DFT results

rock-salt baria (space group Fm-3m, cubic); DFT (PBEsol); ν (Hill average) 0.293; vL (polycrystal) 4.571 km s⁻¹; transverse wave speed cT in a polycrystalline solid 2.474 km s⁻¹; θD from the mean sound velocity 299.5 K [measured: Poisson's ratio 0.297 (isotropic average of measured elastic constants), longitudinal speed of sound 4.523 km/s (rock salt, 298 K, adiabatic, Hill average of single-crystal constants, ultrasonic pulse), transverse speed of sound 2.476 km/s (rock salt, 296 K, adiabatic, Hill average of single-crystal constants, ultrasonic pulse), Debye temperature 291.6 K (rock salt, 298 K, from elastic constants, Hill average of single-crystal constants)]
Pb3CdS4 (space group R-3m, rhombohedral); DFT (PBE) (remark: doubtful: it includes the strain energy of another functional's geometry); formation energy from the elements -0.52 eV/atom
KTlAg2S2 (space group Pm, monoclinic); r2SCAN+rVV10; density 5.70 g cm⁻³; signed distance to the hull of all other phases (positive above) 46 meV/atom; E_coh per atom 3.14 eV/atom
Ca2TaN3 (space group C2/m, monoclinic); DFT (r2SCAN); calculated bandgap energy 1.24 eV
K2AgNbS4 (space group Fddd, orthorhombic); hybrid DFT (HSE06); calculated min. direct gap 3.06 eV
Na2Li(SH)3 (space group Cm, monoclinic); r2SCAN+rVV10; electron effective mass for density of states calculations 0.49 m_e; smallest principal value of the conduction-band effective mass tensor 0.38 m_e; m*e along the heaviest axis 0.67 m_e; splitting between the lowest and next conduction bands at the conduction band minimum 0.69 eV; DOS effective mass md* for holes 2.91 m_e; minimum eigenvalue of the hole effective-mass tensor 1.02 m_e
ScTaB4 (space group Pmmm); DFT (r2SCAN); average volume per atom 9.4 Å3/atom
TlSr3Fe2O8 (space group Pmm2, orthorhombic); DFT (r2SCAN); density 6.44 g cm⁻³; signed distance to the hull of all other phases (positive above) 10 meV/atom; E_coh per atom 5.01 eV/atom; density of states at the Fermi level 0.05 per eV per atom
La3Sb2As (space group P-3m1); DFT (r2SCAN); density 6.09 g cm⁻³; signed distance to the hull of all other phases (positive above) 15 meV/atom; E_coh per atom 4.91 eV/atom; density of states at the Fermi level 0.057 per eV per atom
VNbC (space group P3m1, trigonal), at the lattice parameters of TaNbC; DFT (PBEsol); vL (polycrystal) 5.737 km s⁻¹; transverse wave speed cT in a polycrystalline solid 3.156 km s⁻¹; θD from the mean sound velocity 437.5 K
Fe3Cr5O12 (space group R3, rhombohedral); DFT (r2SCAN); saturation magnetisation μ_0M_s 0.12 T; E(lowest non-FM order) − E(FM) -164 meV per magnetic atom
silicon(IV) oxide (SiO2) (space group I-4m2, tetragonal); DFT (r2SCAN); density 2.09 g cm⁻³; E_coh per atom 6.46 eV/atom [measured: SiO2 (amorphous, fused quartz glass): density 2.2 g/cm³ (293 K); SiO2 (α-quartz, P3221): cohesive energy 1859 kJ/mol (298 K, enthalpy of atomisation from thermochemical data)]